When Ga on Sb's site next to interstitial H in zinc-blende GaSb (F-43m) is calculated with hybrid DFT (HSE06) (remark: the host may rearrange around H_i(-1)), the binding energy E_b (Fermi energy at the conduction band edge, positive = bound) is 0.87 eV.
When WVTi3 (P-1, triclinic) is calculated with DFT (r2SCAN), the worst-axis ρ_0λ is 21.1 ×10⁻¹⁶ Ω m².
When C8H7ClO2Ru (P-1) (+2% biaxial strain in the (001) plane) is calculated with r2SCAN+D3(BJ), the longest center-to-vertex distance in the Ru coordination polyhedron is 1.860 Å.
We ran DFT (r2SCAN) on Ga3ZnBa6 (P2_1/m, monoclinic) and found that its mean Bader charge on barium atoms is 0.93 e, its mean Bader charge on zinc atoms is -1.41 e and its mean Bader charge on gallium atoms is -1.39 e.
We ran DFT (r2SCAN) on Zn2VO7P (Cm, monoclinic) and found that its minimum P–O interatomic distance is 1.53 Å, its minimum V–O interatomic distance is 1.70 Å and its minimum Zn–O interatomic distance is 1.97 Å.
We ran HSE06+D3 on C5H6N2O5 (P-1, triclinic) and found that its a-axis length is 5.868 Å, its b-axis length is 6.753 Å, its unit cell dimension c is 9.499 Å, its volumetric mass density is 1.753 g/cm³ and its mean nearest-neighbor separation is 1.113 Å. When C5H6N2O5 (P-1) is measured, a = 5.899, b = 6.929, c = 9.592 Å (single crystal, 298 K, single-crystal X-ray diffraction, on the paper's own axes).
We ran DFT (r2SCAN) on Na2Mo2O7 (Cmce) and found that its √⟨u²⟩ per Cartesian component for Na at 0 K is 0.069 Å, its √⟨u²⟩ per Cartesian component for Mo at 0 K is 0.037 Å and its √⟨u²⟩ per Cartesian component for O at 0 K is 0.064 Å.
We ran DFT (r2SCAN) on Sc2PaMoO8 (Cmmm) and found that its molecular-field ordering temperature is 39 K and its θ_CW is -4.2 K.
We ran r2SCAN+rVV10 on LiI (Fm-3m, cubic) and found that its E_hull is 0.0 meV/atom, its cohesive energy (E_coh) is 2.90 eV atom⁻¹, its volumetric mass density is 4.19 g/cm³ and its E_form (SOC) is -1.350 eV atom⁻¹. Experimentally, LiI (Fm-3m) has a cohesive energy of 128.5 kcal/mol, a density of 4.061 g/cm³ (single crystal, 298 K) and a formation enthalpy of -270.41 kJ/mol (298.15 K).
We ran r2SCAN+rVV10 on CsPuAu2Sb2 (P-3m1) and found that its V/N is 30.6 Å³/atom.
When electrons in K2ZnF4 (I4/mmm) is calculated with r2SCAN with spin–orbit coupling, the Seebeck coefficient at 600 K and a carrier concentration of 1e+18 cm⁻³ is -501 μV K⁻¹, the Seebeck coefficient at 600 K and a carrier concentration of 1e+19 cm⁻³ is -305 μV K⁻¹ and the Seebeck coefficient at 600 K and a carrier concentration of 1e+20 cm⁻³ is -129 μV K⁻¹.
When Zn2Cd3Te5 (R3m, rhombohedral) is calculated with DFT (r2SCAN), the ΔH_f is -0.54 eV atom⁻¹.